Simulation summary

Within GGA-PBEsol, alpha-lithium oxide (-1% biaxial strain parallel to (001)) is found to have a softest optical mode frequency at q = 0 (negative if unstable) of 461.0 cm-1, a κ_l,avg (300 K) of 22.52 W/(m K), a basal-plane (⊥ c) lattice thermal conductivity at T = 300 K of 22.31 W/(m K), a lattice thermal conductivity parallel to c (300 K) of 22.94 W/(m K) and an average lattice thermal conductivity of the isotopically pure crystal at 300 K of 23.32 W/(m K).
Within PBEsol+D3, Ca2ZnAs2 (space group I4/mmm) is found to have a softest optical mode frequency at q = 0 (negative if unstable) of 20.63 cm-1.
Within GGA-PBEsol, delafossite copper gallium oxide (+1.2% biaxial strain parallel to (0001)) is found to have a softest optical mode frequency at q = 0 (negative if unstable) of 131.5 cm-1, a κ_l,avg (300 K) of 24.14 W/(m K) and a basal-plane (⊥ c) lattice thermal conductivity at T = 300 K of 17.78 W/(m K).
Within GGA-PBEsol, wurtzite cadmium telluride (1.5 GPa) is found to have a softest optical mode frequency at q = 0 (negative if unstable) of 25.30 cm-1.
Within GGA-PBEsol, wurtzite beryllium telluride (-0.75% biaxial strain parallel to (0001)) is found to have a softest optical mode frequency at q = 0 (negative if unstable) of 65.71 cm-1 and a one-third of the trace of the high-frequency dielectric tensor of 7.523. In the lab, unstrained BeTe (zinc blende, F-43m) shows an electronic permittivity of 7 (298 K, infrared reflection).
boron nitride (BN) (space group F-43m) (-1.5% biaxial strain parallel to (001)) was studied in GGA-PBEsol, where its softest optical mode frequency at q = 0 (negative if unstable) equals 1071 cm-1, its κ_l,avg (300 K) equals 1009 W/(m K), its basal-plane (⊥ c) lattice thermal conductivity at T = 300 K equals 1007 W/(m K), its lattice thermal conductivity parallel to c (300 K) equals 1014 W/(m K) and its average lattice thermal conductivity of the isotopically pure crystal at 300 K equals 2097 W/(m K). When unstrained BN (cubic, F-43m) is measured, the thermal conductivity is 6 W/(cm K), or 600 W/(m K) (300 K) and the thermal conductivity is 6 W/(cm K), or 600 W/(m K) (polycrystal).
fluorite magnesium fluoride was studied in GGA-PBE, where its softest optical mode frequency at q = 0 (negative if unstable) equals 226.5 cm-1, its one-third of the trace of the high-frequency dielectric tensor equals 2.144, its directionally averaged long-wavelength refractive index equals 1.464 and its signed birefringence (n_ε − n_ω) equals 0.000. Measurements on MgF2 (P42/mnm) find a refractive index of 1.38 (at 500 nm) and a size of the birefringence of 0.012 (single crystal, at 589.3 nm). Measurements on MgF2 (rutile, P42/mnm) find an electronic permittivity of 1.91.
hexagonal Na3Sb (space group P63/mmc) (+0.8% biaxial strain in the (0001) plane) was studied in PET-OMAD-S (machine-learned potential), where its softest optical mode frequency at q = 0 (negative if unstable) equals 44.62 cm-1.
Within EAM (force field), TiWCo6 (space group P-6m2) is found to have a softest optical mode frequency at q = 0 (negative if unstable) of 55.24 cm-1.
BaPbGe2O6 (space group P4/mmm) was studied in MACE-MPA-0 (machine-learned potential), where its softest optical mode frequency at q = 0 (negative if unstable) equals 36.47 cm-1.
wurtzite mercury selenide (space group P63mc) was studied in GGA-PBEsol, where its softest optical mode frequency at q = 0 (negative if unstable) equals 20.23 cm-1.
Within MACE-MPA-0 (machine-learned potential), La2ScTiO6 (space group P4/mmm) is found to have a softest optical mode frequency at q = 0 (negative if unstable) of -193.1 cm-1.
TiTa2Al (space group P4/mmm) was studied in GGA-PBEsol, where its softest optical mode frequency at q = 0 (negative if unstable) equals 116.6 cm-1.
Within MACE-MPA-0 (machine-learned potential), WVC2 (space group P-4m2) is found to have a softest optical mode frequency at q = 0 (negative if unstable) of 106.2 cm-1.
indium phosphide (InP) (ε_[001] = -1.5%, uniaxial) was studied in GGA-PBEsol, where its softest optical mode frequency at q = 0 (negative if unstable) equals 295.2 cm-1, its κ_l,avg (300 K) equals 62.69 W/(m K), its basal-plane (⊥ c) lattice thermal conductivity at T = 300 K equals 63.06 W/(m K), its lattice thermal conductivity parallel to c (300 K) equals 61.95 W/(m K) and its average lattice thermal conductivity of the isotopically pure crystal at 300 K equals 63.34 W/(m K). Experimentally, unstrained InP (cubic, F-43m) has a thermal conductivity of 68 W/(m K) (300 K) and a thermal conductivity of 70 W/(m K). Experimentally, unstrained InP (zincblende, F-43m) has a thermal conductivity of 68 W/(m K) (298 K).
Within r2SCAN meta-GGA, V2TaNbC4 (space group P4/mmm) is found to have a softest optical mode frequency at q = 0 (negative if unstable) of 126.9 cm-1.
hcp scandium (space group P63/mmc) (ε_[0001] = -4.5%, uniaxial) was studied in PET-OMAD-S (machine-learned potential), where its softest optical mode frequency at q = 0 (negative if unstable) equals 139.9 cm-1.
L12 ScGa3 (space group Pm-3m) was studied in GGA-PBEsol, where its softest optical mode frequency at q = 0 (negative if unstable) equals 132.5 cm-1 and its 300 K electron mean free path equals 8.304 nm.
ScAl2N3 (space group P3m1) (+2% biaxial strain in the (0001) plane) was studied in GGA-PBEsol, where its softest optical mode frequency at q = 0 (negative if unstable) equals 129.0 cm-1 and its one-third of the trace of the high-frequency dielectric tensor equals 5.668.
CsCl-type PdAl (-1% biaxial strain parallel to (110)) was studied in GGA-PBE, where its softest optical mode frequency at q = 0 (negative if unstable) equals 218.0 cm-1.
hexagonal nickel(II) telluride was studied in GGA-PBEsol, where its softest optical mode frequency at q = 0 (negative if unstable) equals 101.0 cm-1, its ρ_ph(300 K) in the ab plane equals 17.62 uOhm cm, its c-axis electron-phonon resistivity at 300 K equals 13.00 uOhm cm, its EPC constant λ equals 0.471 and its 300 K electron mean free path equals 6.176 nm.
YScAl2N4 (space group R-3m) was studied in PET-OMAD-S (machine-learned potential), where its softest optical mode frequency at q = 0 (negative if unstable) equals 107.4 cm-1, its κ_l,avg (300 K) equals 8.988 W/(m K), its basal-plane (⊥ c) lattice thermal conductivity at T = 300 K equals 10.15 W/(m K), its lattice thermal conductivity parallel to c (300 K) equals 6.670 W/(m K) and its average lattice thermal conductivity of the isotopically pure crystal at 300 K equals 8.989 W/(m K).
kotulskite (palladium monotelluride) (3 GPa) was studied in r2SCAN meta-GGA, where its softest optical mode frequency at q = 0 (negative if unstable) equals 80.73 cm-1, its ρ_ph(300 K) in the ab plane equals 29.34 uOhm cm, its c-axis electron-phonon resistivity at 300 K equals 18.84 uOhm cm and its 300 K electron mean free path equals 5.199 nm. In experiments on PdTe (NiAs-type hexagonal, P63/mmc) at ambient pressure, the resistivity is 61.7 μΩ cm (single crystal, 300 K, four-probe resistivity).
Within GGA-PBEsol, YAlN2 (space group P3m1) is found to have a softest optical mode frequency at q = 0 (negative if unstable) of 170.0 cm-1, a one-third of the trace of the high-frequency dielectric tensor of 6.252, a directionally averaged long-wavelength refractive index of 2.501 and a signed birefringence (n_ε − n_ω) of -0.136.
Within PET-MAD-S 1.6 (machine-learned potential), SrAl2Ga2 (space group P-3m1) is found to have a softest optical mode frequency at q = 0 (negative if unstable) of 89.06 cm-1.
Within PET-OMAD-S+D3(BJ) (machine-learned potential), Mg2SiSe4 (space group Fd-3m) is found to have a softest optical mode frequency at q = 0 (negative if unstable) of 68.44 cm-1.
Within RPBE, Sc3InN4 (space group Pm-3m) (at the lattice parameters of Sc3TiN4) is found to have a softest optical mode frequency at q = 0 (negative if unstable) of 163.9 cm-1.
Within PET-OMat-S+D3(BJ) (machine-learned potential), Ga2AlP2As (space group Cm) is found to have a softest optical mode frequency at q = 0 (negative if unstable) of 83.91 cm-1, a κ_l,avg (300 K) of 29.79 W/(m K) and an average lattice thermal conductivity of the isotopically pure crystal at 300 K of 30.42 W/(m K).
Li3Sb (space group Fm-3m) (-1.6% biaxial strain in the (001) plane) was studied in GGA-PBEsol, where its softest optical mode frequency at q = 0 (negative if unstable) equals 168.8 cm-1.
lithium aluminum disulfide (LiAlS2) (space group P3m1) (-3% biaxial strain parallel to (0001)) was studied in GGA-PBEsol, where its softest optical mode frequency at q = 0 (negative if unstable) equals 64.43 cm-1.
Within GGA-PBEsol, ZnPt (space group P-6m2) is found to have a softest optical mode frequency at q = 0 (negative if unstable) of 120.7 cm-1, a ρ_ph(300 K) in the ab plane of 6.772 uOhm cm, a c-axis electron-phonon resistivity at 300 K of 4.403 uOhm cm, an EPC constant λ of 0.308 and a 300 K electron mean free path of 14.79 nm.
Within GGA-PBEsol, antifluorite lithium sulfide (space group Fm-3m) is found to have a softest optical mode frequency at q = 0 (negative if unstable) of 338.0 cm-1, a κ_l,avg (300 K) of 13.38 W/(m K) and an average lattice thermal conductivity of the isotopically pure crystal at 300 K of 13.95 W/(m K).